Simulation summary

At the HSE level, Al2SbBi [R-3m, no. 166] shows a D(E) averaged from about 0.2 eV below to about 0.2 eV above E_F of 0.427 states/eV per atom and a ⟨v_F⟩ of 9.408 10⁵ m/s.
According to r²SCAN, Hf4AlC2Se [P-6m2, no. 187] has a D(E) averaged from about 0.2 eV below to about 0.2 eV above E_F of 0.180 states/eV per atom.
At the GGA-PBEsol level, PrAgAl3 [I4mm, no. 107] (+1.5% biaxial (100) strain at constant perpendicular cell length) shows a D(E) averaged from about 0.2 eV below to about 0.2 eV above E_F of 1.790 states/eV per atom, a DOS spin polarization near E_F of 81.37 %, a largest local magnetic moment (spin contribution) of 2.121 μB, an E_strain of 5.108 meV per atom and a direction-averaged in-plane stress σ_ip (positive for tension) of 2.623 GPa.
At the TPSS level, IrLiIn2 [Fm-3m] (on the lattice of IrRhIn2) shows a D(E) averaged from about 0.2 eV below to about 0.2 eV above E_F of 0.357 states/eV per atom and a ⟨v_F⟩ of 9.140 10⁵ m/s.
According to GGA-PBEsol, SnHg4Se2Te3 [R3m, no. 160] (remark: doubtful) has a D(E) averaged from about 0.2 eV below to about 0.2 eV above E_F of 0.295 states/eV per atom.
At the WC level, L12 CrPt3 [Pm-3m] shows a D(E) averaged from about 0.2 eV below to about 0.2 eV above E_F of 1.180 states/eV per atom, a ⟨v_F⟩ of 3.272 10⁵ m/s, a DOS spin polarization near E_F of 56.29 % and a largest local magnetic moment (spin contribution) of 2.661 μB. Experiment gives CrPt3 (Pm-3m) an ordered moment of 2.88 μB (for Cr, polarized neutron diffraction).
At the BLYP level, Ta5V [Cmmm, no. 65] shows a D(E) averaged from about 0.2 eV below to about 0.2 eV above E_F of 1.477 states/eV per atom.
According to OFR2, AuTaS3 [Cmcm] (at 4 GPa) has a D(E) averaged from about 0.2 eV below to about 0.2 eV above E_F of 0.043 states/eV per atom.
At the HSE level, Ba2InSn3 [Cm, no. 8] (remark: doubtful: it relaxed to a cell whose proportions differ from the given one's by over 8%) shows a D(E) averaged from about 0.2 eV below to about 0.2 eV above E_F of 0.402 states/eV per atom.
At the WC level, CdAg2VS4 [I-4] shows a D(E) averaged from about 0.2 eV below to about 0.2 eV above E_F of 0.358 states/eV per atom, a DOS spin polarization near E_F of 99.97 % and a largest local magnetic moment (spin contribution) of 1.040 μB.
According to r2SCAN+rVV10, Zr2B3 [Cmcm, no. 63] has a D(E) averaged from about 0.2 eV below to about 0.2 eV above E_F of 0.353 states/eV per atom.
According to r2SCAN+rVV10, TiMoReS6 [P3m1, no. 156] (at a pressure of 2 GPa) has a D(E) averaged from about 0.2 eV below to about 0.2 eV above E_F of 0.324 states/eV per atom, a DOS spin polarization near E_F of 52.52 % and a largest local magnetic moment (spin contribution) of 0.472 μB.